Computed values

Tl2HgSnSe4 in I-42m by r2SCAN+rVV10 and r2SCAN -> largest thickness-shear coupling k² 2.1 %, highest transverse thin-film piezoelectric coefficient e$_{31}$,f 0.31 C m⁻², largest energy harvesting figure of merit e$_{31}$,f²/ε 0.46 GPa
Cu$_{2}$GeS$_{3}$ in Imm2, orthorhombic, vacancy on the germanium sublattice (V$_{Ge}$) by r2SCAN with HSE06 band edges (remark: further charges may be stable) -> (0/−) level relative to the valence band maximum 0.19 eV, (0/−) level's depth below the conduction band minimum 0.46 eV, (−/2−) level relative to the valence band maximum 0.35 eV, (−/2−) level's depth below the conduction band minimum 0.30 eV
Zr$_{9}$Re$_{4}$B (zirconium rhenium boride) in P6$_{3}$/mmc, hexagonal by DFT-r2SCAN -> DOS at the Fermi level (SOC included) 0.69 per eV per atom
SiO$_{2}$ in I$\bar{4}$2d, tetragonal by DFT-r2SCAN -> largest electro-optic tensor element r$_{ij}$ 0.58 pm/V, (n³r)_max 1.83 pm/V, largest n³r divided by the dielectric constant along the field 0.49 pm/V
BaAcNpN$_{4}$ (barium actinium neptunium nitride) in I4mm, tetragonal by DFT-r2SCAN -> electron eff. mass (ab plane) 19 mₑ
VNi2 on AlN(10-10) by r2SCAN with HSE06 band edges (remark: this method failed its lab check) -> n-SBH 2.89 eV, p-SBH 2.72 eV
Ca-Ir-In compound Ca$_{2}$IrIn$_{8}$ in P4/mmm, tetragonal by DFT-r2SCAN -> enthalpy of formation -0.4 eV per atom
CuBC$_{4}$N$_{4}$ in P$\bar{4}$3m, cubic by DFT-PBEsol -> enthalpy of formation 0.3 eV per atom
Mg-In-Ga compound Mg$_{4}$In$_{4}$Ga in I4/mmm, tetragonal by DFT-r2SCAN -> volume 23 Å3/atom
Mg$_{2}$InC (magnesium indium carbide) in Cmmm, orthorhombic by DFT-r2SCAN -> net spin moment 0.0 μB per atom
Y-Au compound YAu in Cmcm, orthorhombic by DFT-r2SCAN -> D(E$_{F}$) 0.71 per eV per atom
AgPtRhO$_{4}$ (silver platinum rhodium oxide) in Imma, orthorhombic, at 600 kelvin by DFT-r2SCAN -> κ$_{L}$ along a 3.5 W m⁻¹ K⁻¹, phonon thermal conductivity along b 3.4 W m⁻¹ K⁻¹, lattice thermal conductivity along the c axis 3.0 W m⁻¹ K⁻¹
Zr2TiO6 in P42/mnm, electrons by r2SCAN + spin-orbit coupling -> Seebeck coefficient S at T = 300 K and doping concentration 1e+18 cm⁻³ -754 uV/K, Seebeck coefficient S at T = 300 K and doping concentration 1e+19 cm⁻³ -555 uV/K, Seebeck coefficient S at T = 300 K and doping concentration 1e+20 cm⁻³ -358 uV/K, Seebeck coefficient S at T = 300 K and doping concentration 1e+21 cm⁻³ -172 uV/K
W-Cr-Rh compound WCr$_{2}$Rh$_{9}$ in R3m, rhombohedral by r2SCAN + spin-orbit coupling -> magnetocrystalline anisotropy K -0.38 MJ/m³, anisotropy energy E$_{ani}$ -0.20 meV per magnetic atom
Hg$_{2}$CdF$_{6}$ (mercury cadmium fluoride) in Cmce, orthorhombic by derived from DFT (r2SCAN) -> r2SCAN mean-field band gap underlying one-shot GW 2.04 eV
KNH$_{2}$ in P2$_{1}$/m, monoclinic by r2SCAN+rVV10 -> K 3p electron count per atom (filled states) 6.0, occupied K 3p band center relative to the valence band maximum -13.00 eV, N 2p electron count per atom (filled states) 4.5, occupied N 2p band center relative to the valence band maximum -2.40 eV, H 1s electron count per atom (filled states) 0.4, occupied H 1s band center relative to the valence band maximum -5.67 eV
Hf-Zr-Pd compound HfZrPd$_{3}$ in C2/m, monoclinic by DFT-r2SCAN -> interband part of Im ε(ω) at a photon energy of 0.5 eV 65, interband part of Im ε(ω) at a photon energy of 0.75 eV 40, interband part of Im ε(ω) at a photon energy of 1 eV 30, interband part of Im ε(ω) at a photon energy of 1.25 eV 22, interband part of Im ε(ω) at a photon energy of 1.5 eV 17, interband part of Im ε(ω) at a photon energy of 2 eV 12
Sr$_{6}$La$_{2}$Al$_{4}$O$_{15}$ (strontium lanthanum aluminum oxide) in Cc, monoclinic, (010) surface plane by DFT-r2SCAN -> surface ionization potential (IP) 2.8 eV
Co-Pd-Pt compound CoPd$_{4}$Pt$_{5}$ in P4/mmm, tetragonal by DFT-r2SCAN -> bulk modulus (K) 222 GPa
EuC$_{2}$ (europium carbide) in I4/mmm, tetragonal by DFT-r2SCAN -> volume 17 Å3/atom; vs experiment: EuC2 (C2/c): volume = 18.70 Å³/atom (298 K, diffraction)
CuMg$_{2}$InS$_{4}$ (copper magnesium indium sulfide) in I$\bar{4}$2m, tetragonal, electron carriers by HSE06 + spin-orbit coupling -> peak thermoelectric power factor per relaxation time at 300 K 2.0 ×10¹⁰ W/(m K² s), peak thermoelectric power factor per relaxation time at 600 K 5.3 ×10¹⁰ W/(m K² s), peak thermoelectric power factor per relaxation time at 900 K 9.4 ×10¹⁰ W/(m K² s)
Sr-Pt-Au compound Sr$_{3}$PtAu$_{2}$ in Cmmm, orthorhombic by DFT-r2SCAN -> Bader volume averaged over Sr sites 18.8 Å^3, Bader volume averaged over Pt sites 34.3 Å^3, Bader volume averaged over Au sites 34.1 Å^3
ordered Ga$_{0.5}$Al$_{0.5}$N in Cm, monoclinic by DD-r2SCANH -> computed smallest valence-to-conduction band gap at the same k-point 5.027 eV
Zn$_{3}$BeS$_{4}$ (zinc beryllium sulfide) in P$\bar{4}$3m, cubic by DFT-r2SCAN (remark: signs depend on the cell's orientation) -> EO coefficient r41 -1.21 pm/V
CdSe (cadmium selenide), (10$\bar{1}$0) thin film, roughly 11 Å in thickness, outermost Se sites occupied by S by DFT-PBEsol -> ionization potential (IP) 5.9 eV
Ca$_{2}$MoNi$_{3}$P$_{4}$ (calcium molybdenum nickel phosphide) in P$\bar{4}$m2, tetragonal by DFT-r2SCAN -> CIELAB lightness L* 75, colour parameter a* 4, CIE 1976 b* coordinate 5, C*$_{ab}$ 6
MnNiP (manganese nickel phosphide) in Pnma, orthorhombic by DFT-r2SCAN -> avg. Bader charge (Mn) 0.91 e, avg. Bader charge (Ni) -0.01 e, avg. Bader charge (P) -0.90 e
MgZn$_{3}$S$_{2}$Te$_{2}$ in Pm, monoclinic by DFT-PBEsol -> directional harmonic mean hole mass ⟨1/m$_{h}$*⟩⁻¹ 0.293 mₑ, G$_{H}$ 21.77 GPa, Young's modulus (Voigt–Reuss–Hill average) 57.67 GPa, ν$_{H}$ 0.325, polycrystalline P-wave velocity 4.257 km s⁻¹
La$_{8}$Si$_{5}$ON$_{14}$ in P$\bar{1}$, triclinic by DFT-r2SCAN -> computed bandgap energy 2.7 eV
Cd2Mg2SSe3 in P3m1 by DFT-PBEsol -> enthalpy of formation -0.9 eV per atom
Ba$_{3}$Sc$_{2}$WO$_{9}$ (barium scandium tungsten oxide) in P$\bar{3}$m1, trigonal by DFT-r2SCAN -> incompressibility 143 GPa
ordered Hf$_{0.5}$Zr$_{0.5}$O$_{2}$ in Pc, monoclinic, complex of aluminum on the zirconium site and strontium on the hafnium site (Al$_{Zr}$–Sr$_{Hf}$), ordered alloy phase by DFT-HSE06 (remark: the host may rearrange around Al_Zr–Sr_Hf(-1)) -> association energy for Al$_{Zr}^{-}$ + Sr$_{Hf}^{0}$ -> (Al$_{Zr}$-Sr$_{Hf}$)$^{-}$ (isolated defects minus complex) 1.21 eV